CaCu5 (#191) by MACE-MPA-0 (machine-learned potential) -> energy of formation -0.13 eV per atom
MnTe (#216) by hybrid DFT (HSE06) -> calculated least direct gap 2.79 eV [experiment: MnTe (zincblende, F-43m): band gap = 3.2 eV (film, s-p bandgap, MBE epilayer, optical reflectance)]
Ba2ZrSnO6 (#123) by SevenNet-0 (machine-learned potential) -> lowest optical phonon at the zone centre (negative if imaginary) 76.25 cm⁻¹
NaBr2 (#12) by hybrid DFT (HSE06) -> calculated least direct gap 3.16 eV
MgAl2O4 spinel (Fd-3m), -1.5% biaxial strain in the (001) plane by PET-OMAD-S+D3(BJ) (machine-learned potential) -> energy relative to the unstrained cell 3.408 meV/atom, mean in-plane stress, positive in tension -3.807 GPa
ZrSSe, sheet, +2% biaxial strain in its plane by DFT-PBEsol (remark: without LO-TO splitting) -> top optical phonon 306 cm⁻¹
Hf(TeO3)F2 (P-1) by r2SCAN+rVV10 -> density 5.80 g/cm³, cohesive energy 5.53 eV/atom
MnTcCl6 (#148) by r2SCAN+U -> density 3.35 g/cm³, energy above competing phases 58 meV/atom
KScBr4 (#14) by DFT (r2SCAN) -> density 3.32 g/cm³, energy above competing phases 54 meV/atom, cohesive energy 3.64 eV/atom
K2CoF6 (Fm-3m) by r2SCAN+U -> energy to give off F2 2.02 eV per molecule, mass that the first step gives off as F2 7.6 %
ZnPb2O3, nanosheet, in the ZnSn2O3 lattice by hybrid DFT (HSE06) -> calculated band gap 3.12 eV
Rb2BiTaO6 (#225) by DD-r2SCANH with spin-orbit coupling -> excess of the least direct gap over the band gap by DD-r2SCANH 0.04 eV
Cs2CoVO5 (#4) by DFT (r2SCAN) -> energy of formation -2.08 eV per atom
La5Au2Sn (#140) by DFT-PBE -> density 8.04 g/cm³, energy above competing phases 14 meV/atom, cohesive energy 4.45 eV/atom, states at Fermi level 1.27 per eV per atom
In2Ga6Se5S3 (#156), P = 1.5 GPa by HSE06@PBE -> calculated band gap 1.50 eV
Ca2YAg3Pb3 (#187) by DFT-PBEsol -> spin polarisation of the current, negative for the minority spin 0.0 %
CdTcBr6 (P312) by r2SCAN+rVV10 -> calculated least direct gap 1.56 eV
SrHf2N3 (P-3m1) by phonons alone in PBEsol, at 300 K -> mean free path of electrons at 300 K 7.9 nm
Li5Zn2P3 (P3m1) by DFT (r2SCAN) -> Fröhlich coupling α of the electrons 0.63, binding of the electrons' large polaron 27.5 meV, Fröhlich coupling α of the holes 0.77, binding of the holes' large polaron 34.2 meV, mean energy of the longitudinal polar phonons 44 meV, electronic permittivity behind the polarons 8.34
Nb-doped WSe2 (10^20 cm⁻³) grown at 1100 °C with an anion share of 0.75 by r2SCAN -> log10 of the holes per cm³ 20.00, log10 of the solubility per cm³ 21.08, supersaturation -0.670 eV
graphite (C) (P63/mmc) by r2SCAN+rVV10 -> volume 8.7 Å³ per atom [experiment: volume = 8.82 Å³/atom (diffraction)]
Sr3CaV4O12 (#139) by DFT (r2SCAN) (remark: the magnetic order is undecided) -> largest atomic moment 0.68 μB, magnetisation 0.00 T, size of the spin polarisation at Fermi level 0.0 %, lead of parallel spins over the best other order 0.0 meV per magnetic atom
Ni2(PO4)F (#12) by r2SCAN+U -> energy of formation -2.02 eV per atom
UMnSbN (#129) by r2SCAN+rVV10 -> largest atomic moment 3.81 μB, magnetisation 0.00 T, size of the spin polarisation at Fermi level 0.0 %, lead of parallel spins over the best other order -56 meV per magnetic atom